## Hf3Zr2WN6 (P3m1)
PBEsol results
energy of formation: -1.5 eV/atom

## MgZn2BeO4 (I-42m)
r2SCAN results
bulk modulus: 158 GPa

## RuPt (I41/amd)
WC results
density of states within about 0.2 eV of the Fermi level: 1.045 states/eV per atom
mean Fermi velocity: 4.617 10⁵ m/s

## CaNb2O4 (Pbcm), Cl on O's site, site 4d at 0.49 0.64 0.25
r²SCAN with HSE06 band edges results
remark: further charges may be stable
transition level above valence band (0/-1): 1.06 eV

## Hf4RuRh3 (I4/mmm)
r2SCAN results
resistivity times mean free path along worst axis: 9.75 ×10⁻¹⁶ Ω m²

## In3SeF7 (P3m1)
r²SCAN and r²SCAN+rVV10 results
static permittivity: 5

## C-type Sc2O3, point defect Zn_i
r²SCAN with HSE06 band edges results
remark: further charges may be stable
transition level above valence band (+2/0): 4.38 eV
transition level below conduction band (+2/0): 1.31 eV
transition level above valence band (0/-2): 5.19 eV
transition level below conduction band (0/-2): 0.51 eV

## calcite-type ScBO3 (R-3c)
G₀W₀@r²SCAN, with spin-orbit coupling where it matters, at 300 K results
density-of-states mass of the holes by G0W0: 14.57 mₑ

## Y3MgAlS7 (P6_3)
r2SCAN results
rms displacement at 298 K (Y, c): 0.090 Å
rms displacement at 298 K (Y, perpendicular to c): 0.092 Å
rms displacement at 298 K (Mg, c): 0.084 Å
rms displacement at 298 K (Mg, perpendicular to c): 0.090 Å
rms displacement at 298 K (Al, c): 0.076 Å
rms displacement at 298 K (Al, perpendicular to c): 0.092 Å

## MgSnAsP (Cc)
r²SCAN + SOC results
undoped Seebeck coefficient (900 K): -426 μV/K

## Ba2Zn2P3 (C2/m)
HSE06 results
theoretical least direct gap: 0.63 eV
theoretical band gap with spin-orbit coupling: 0.60 eV
theoretical least direct gap with spin-orbit coupling: 0.63 eV

## Ce2OSBr2 (Pmc2_1)
r²SCAN+rVV10 results
cohesive energy: 5.62 eV/atom
density: 5.19 g/cm³

## CeAg3F7 (Cm)
r2SCAN results
elastic constant (C44): 10.3 GPa
elastic constant (C55): 8.0 GPa
elastic constant (C66): 12.4 GPa
elastic constant (C15): -15.9 GPa
elastic constant (C25): -5.3 GPa
elastic constant (C35): -10.3 GPa

## CuIn4MnSe8 (R3m)
HSE06 results
theoretical band gap: 0.0 eV

## TiNb2Mo3 (P4/mmm), point defect Cr_Nb, 1/8 substitution
r2SCAN results
density of states within about 0.4 eV of the Fermi level: 0.977 states/eV per atom

## Y3Pd2Si4 (C2/m)
r2SCAN results
volume: 20 Å³/atom

## BaRu4As12 (Im-3)
r2SCAN results
energy of formation: -0.5 eV/atom

## La0.5Y0.5Ga0.75Lu0.25O3/CaHf0.25Zr0.75O3 interface, strained to Sr0.5Ca0.5Hf0.5Sn0.5O3 (001)
a dielectric-dependent hybrid + SOC results
remark: this method failed a lab check: barrier for electrons
electron barrier from the first layer into the second: -0.121 eV

## Ir2Al2Si (P-3m1)
r2SCAN results
mean Bader basin volume (Ir): 26.8 Å³
mean Bader basin volume (Al): 5.5 Å³
mean Bader basin volume (Si): 10.4 Å³

## GdVOSe2 (C2/m), 155Gd Mössbauer spectrum
r2SCAN results
isomer shift against a source in SmPd3 (Gd): 0.60 mm/s
quadrupole coupling (Gd): 7.86 mm/s
field gradient Vzz (Gd): 17.9 ×10²¹ V/m²
field gradient's asymmetry (Gd): 0.35

## amorphous Al42Te58 oxide
r²SCAN+rVV10 results
remark: a learned potential made the glass
Cahill-Pohl minimum thermal conductivity at 300 K: 0.73 W/(m K)
Cahill-Pohl minimum thermal conductivity at high temperature: 0.78 W/(m K)
longitudinal speed of sound: 3.87 km/s
transverse speed of sound: 2.21 km/s

## Ba4Sb3 (I-43d)
r²SCAN+rVV10 results
interband ε2 (0.5 eV): 17
interband ε2 (0.75 eV): 12
interband ε2 (1 eV): 4.5
interband ε2 (1.25 eV): 1.2
interband ε2 (1.5 eV): 0.45
interband ε2 (2 eV): 6.5

## LaPd4Si (Cmmm)
r2SCAN results
density of states within about 0.2 eV of the Fermi level: 0.426 states/eV per atom

## ordered Cs0.5Rb0.5MgSb (P4mm), neutral point defect Va_Cs, vs. pure elements, 24 atoms/cell
PBEsol results
defect formation energy: 1.9 eV

## YAg4 (I4/m)
r2SCAN results
interband ε2 (3 eV): 8.7
interband ε2 (5 eV): 6.0

## SrAg2GeSe2S2 (C2)
r²SCAN + SOC results
remark: The undoped crystal's own electrons and holes change the coefficient by 10 μV/K or more up to 10¹⁸ per cm³ at 900 K, and the second set's often at heavier doping and lower temperature too. Those values hang on the gap, and on giving electrons and holes the same relaxation time. r2SCAN usually makes a gap too narrow. HSE06 gives these bands a gap of 1.09 eV
undoped Seebeck coefficient with scattering by density of states (300 K): -508 μV/K
undoped Seebeck coefficient with scattering by density of states (600 K): -134 μV/K
undoped Seebeck coefficient with scattering by density of states (900 K): -16 μV/K

## ordered ZnS0.25Se0.25Te0.5 (I-42m)
r2SCAN results
hole mass (harmonic mean over directions): 0.269 m_e

## ZnO (I4/mcm)
r2SCAN results
volume: 13 Å³/atom
experimental value: ZnO (P63mc): volume = 11.90 Å³/atom (293 K, diffraction)

## P4/nmm NdSF(001) on P-43m Cu3VSe4(100)
r²SCAN+rVV10 results
shortest distance across: 2.32 Å

## Cd3HgZn3S7 (R3m)
HSE06 results
volume: 23 Å³/atom

## ε-W2C, (10-10) slab, a half layer of W2C termination above W2C
r2SCAN results
work function: 4.2 eV
experimental value: W2C (phase not stated): work function = 3.8 eV

## NbBO4 (I4_1/amd)
an optimally tuned hybrid (PBE-based) results
tuned share of exact exchange at short range: 24.6 %
spread of the Wannier function that it's tuned on: 1.05 Å²